First-principles data

Compound & Symmetry & Case & Theory & Remark & Result & experiment \\
\hline
Rb$_2$CO$_3$ (dirubidium carbonate) & P2$_1$/c, no. 14 & - & RPBE & it relaxed far from the starting structure & cell length a 6.125 Å; lattice constant b 10.395 Å; lattice parameter c 7.996 Å; β 92.20 deg & - \\
BaFeN$_2$ & Cmce, no. 64 & (110) surface, top layer BaN, then N & r2SCAN & - & m$_{loc}$ of the uppermost Fe sites 1.55 μB & - \\
Ag$_3$Sc$_3$TiSe$_8$ & R$\bar{3}$m, no. 166 & - & r²SCAN shifted to the HSE06 gap & - & calculated absorption onset relative to the band gap 0.18 eV; lowest photon energy with direct absorption coefficient α$_{dir}$ ≥ 10 μm⁻¹ 1.76 eV; direct-transition absorption coefficient α(589 nm) 15 per μm; theoretical maximum power conversion efficiency of a 0.5 μm thick solar cell from direct absorption 27.9 % & - \\
V$_5$Mn$_4$Co & P4/mmm, no. 123 & - & r2SCAN & - & DOS at E$_F$ 0.51 per eV per atom & - \\
InAl$_3$N$_4$ & Cm, no. 8 & - & r2SCAN & - & dE_g/dT due to thermal expansion at 300 K -0.07 meV/K; zero-point lattice expansion (ZPLE) contribution to the band gap ZPR -43 meV; thermal expansion (TE) correction to the static-lattice bandgap at 300 K -53 meV & - \\
Li$_3$TaO$_4$ (trilithium tantalate) & P2/c, no. 13 & - & r2SCAN & - & calculated E$_{gap}$ 5.13 eV & Li3TaO4 (alloy, Fm-3m): band gap 4.65 eV \\
KTlZrF$_6$ & P$\bar{3}$1c, no. 163 & - & r2SCAN & - & in-plane (ab) electron effective mass 1.8 mₑ; m$_e$* along c 0.51 mₑ & - \\
Th2IrI2 & C2/m & - & r²SCAN+rVV10 & - & CIE 1976 lightness 58; a* 3; CIELAB b* -7; C* 8 & - \\
Sc$_2$Pt$_4$GaAl & P$\bar{3}$m1, no. 164 & - & r2SCAN & - & G-modulus 46.2 GPa; Young's modulus 127 GPa; ν 0.37; ρ 11.8 g/cm³; K 164 GPa; universal anisotropic index 0.25 & - \\
Cr$_{10}$MnCu & C2/m, no. 12 & - & r²SCAN+rVV10 & doubtful & DOS within ~0.4 eV of E$_F$ 0.446 states/eV per atom; spin polarization near E$_F$ 19.76 %; maximum local spin moment 4.040 μB & - \\
Co$_7$Pt & Fm$\bar{3}$m, no. 225 & - & r2SCAN & - & bulk modulus B$_0$ 209 GPa & - \\
YNi2Au3 & P-3m1 & - & r2SCAN & the magnetic order is undecided & maximum local magnetic moment 0.29 μB; magnetization 0.00 T; magnitude of the spin polarisation P at the Fermi energy 0.00 %; lowest energy among non-FM spin configurations, referenced to FM -1 meV per magnetic atom & - \\
LaScIn$_6$ & P4/mmm, no. 123 & - & r2SCAN & - & calculated E$_{gap}$ 0.00 eV & - \\
SmRe$_4$Si$_2$ & P4$_2$/mnm, no. 136 & - & r2SCAN & - & ε$_2$ at 0.5 eV excluding the intraband (Drude) term 22; ε$_2$ at 0.75 eV excluding the intraband (Drude) term 17; ε$_2$ at 1 eV excluding the intraband (Drude) term 22; ε$_2$ at 1.25 eV excluding the intraband (Drude) term 20; ε$_2$ at 1.5 eV excluding the intraband (Drude) term 19; ε$_2$ at 2 eV excluding the intraband (Drude) term 20 & - \\
C$_{16}$H$_{11}$F$_3$O & P$\bar{1}$, no. 2 & - & r²SCAN+rVV10 & - & volume 9.6 Å3/atom & - \\
CaPtP & Pmc21 & - & r²SCAN+SOC & The undoped crystal's own electrons and holes change the coefficient by 10 μV/K or more up to 10²⁰ per cm³ at 300 K, up to 10²⁰ at 600 K and up to 10²¹ at 900 K, and the second set's often at heavier doping and lower temperature too. Those values, of which some even have their sign reversed, hang on the overlap, and on giving electrons and holes the same relaxation time. r2SCAN can close a real gap. HSE06 gives these bands no gap & intrinsic thermopower at 300 K with a scattering rate proportional to the density of states 17 μV K⁻¹; intrinsic thermopower at 600 K with a scattering rate proportional to the density of states 19 μV K⁻¹; intrinsic thermopower at 900 K with a scattering rate proportional to the density of states 16 μV K⁻¹ & - \\
NiAlP & F-43m & (110) surface, 11.5 Å film & r2SCAN & - & DOS within ~0.2 eV of E$_F$ 0.175 states/eV per atom & - \\
CoS$_2$ (cobalt disulphide) & Pnma, no. 62 & - & HSE06 & - & calculated E$_{gap}$ 0.84 eV & CoS2 (Pa-3): band gap 0 eV (a metal, no gap) \\
AuAgIn & I4mm & (110) surface, 4.5 Å film & r2SCAN & doubtful & DOS within ~0.2 eV of E$_F$ 0.558 states/eV per atom & - \\
Rh2FeGe & I4/mmm & - & r2SCAN & - & magnetization 0.89 T; spin polarization P at the Fermi energy -5 % & Rh2FeGe (phase not stated): saturation moment per atom 0.547 μB (77 K, in 3 kOe) \\
Ba2PdPt3Al4 & P-4m2 & - & r2SCAN & - & bulk modulus B$_0$ 85 GPa & - \\
AgH$_3$N$_3$C$_3$O$_3$Cl & R3m, no. 160 & - & PBEsol & - & elastic stiffness constant C$_{33}$ 11.08 GPa; elastic stiffness constant C$_{44}$ 0.94 GPa; Poisson's ratio (Hill) 0.384 & - \\
BaScLiSSe$_2$ & Cmcm, no. 63 & +2% (100) biaxial strain & HSE06 & - & volume 24.0 Å3/atom & - \\
La$_4$CN & P2/m, no. 10 & - & r²SCAN+rVV10 & - & magnetization 0.032 T; spin polarization P at the Fermi energy -15 % & - \\